Computed values

* LiTl2VBr6 (P-1): r²SCAN+U+rVV10 DOS effective mass md* of the conduction band 6.7 mₑ, effective conduction band density of states (300 K) 4.3e+20 per cm³, splitting between the lowest CB and the next like-spin CB 1.15 eV, effective hole mass 4.4 mₑ, hole density-of-states effective mass 6.3 mₑ, valence-band effective DOS at room temperature 3.9e+20 per cm³
* SrCa₄P₈ (#12): r²SCAN shear modulus 39.7 GPa, modulus of elasticity 95.8 GPa, Poisson ratio 0.21, ρ_calc 2.74 g/cc, hydrostatic bulk modulus 54.4 GPa, universal elastic anisotropy (AU) 0.25
* ordered BeSn₀.₅Si₀.₅P₂ (#82): r²SCAN shear modulus 63.5 GPa, modulus of elasticity 154 GPa, Poisson ratio 0.21, ρ_calc 3.29 g/cc, hydrostatic bulk modulus 88.1 GPa, universal elastic anisotropy (AU) 0.28
* RuNi₃Al₄ (#123): PBEsol DOS within ~0.2 eV of EF 0.467 states/eV per atom, polycrystalline shear modulus in the Voigt-Reuss-Hill approximation 80.48 GPa, E_VRH 210.7 GPa, C11 321.5 GPa, C12 66.47 GPa, C13 161.0 GPa
* CsCl-type cesium auride: B3LYP cell length a 4.522 Å [experimental value: a = 4.263 Å (X-ray diffraction)]
* Hf₄ZrN₄ (#87), (001)-plane biaxial strain: -1.5%: PBEsol (remark: doubtful: the average over energy may be far from the value at the Fermi level itself, and can even change the other way) DOS within ~0.2 eV of EF 0.421 states/eV per atom
* Re₂O₅(SO₄)₂ (#32): r²SCAN+rVV10 shifted to the HSE06 gap optical absorption edge at 1 μm⁻¹ (direct transitions only) 3.99 eV, calculated optical absorption onset relative to Eg 0.01 eV, optical absorption edge at 10 μm⁻¹ (direct transitions only) 4.10 eV, direct absorption coefficient at 589 nm 0.00 per μm, ideal solar cell efficiency η (thickness L = 0.5 μm, direct absorption) 0.0 %
* RbKNaBP₂ (#12): r²SCAN+rVV10 electron m* at 4° relative to the a axis 0.59 mₑ, effective electron mass in the b direction 1.8 mₑ, electron effective mass in a direction tilted 4 degrees from the perpendicular to the ab plane 7.8 mₑ
* K₅InBr₆ (#12): r²SCAN+rVV10 shifted to the HSE06 gap optical absorption edge at 1 μm⁻¹ (direct transitions only) 4.32 eV, calculated optical absorption onset relative to Eg 0.02 eV, optical absorption edge at 10 μm⁻¹ (direct transitions only) 4.55 eV, direct absorption coefficient at 589 nm 0.00 per μm, ideal solar cell efficiency η (thickness L = 0.5 μm, direct absorption) 0.0 %
* RaZnH₄ (#62): r²SCAN hull distance 0.0 meV/atom, atomisation energy per atom 2.46 eV/atom, ρ_calc 5.41 g/cc, heat of formation with spin-orbit effects included -0.413 eV/atom
* amorphous O₆₀Y₄₀, point defect Pd_Y, site-averaged: HSE06 (remark: this method missed its lab check; a learned potential made the glass; only 3 of 6 sites gave a value) 0 → +1 charge transition level above the valence band top, atoms fixed in the relaxed structure of charge state 0 0.38 eV, vertical (Franck–Condon) 0 → +1 transition level below the CBM 4.83 eV
* langasite-type SNGS: r²SCAN (remark: signs depend on the cell's orientation) Pockels tensor component r11 0.32 pm/V, Pockels tensor component r41 0.17 pm/V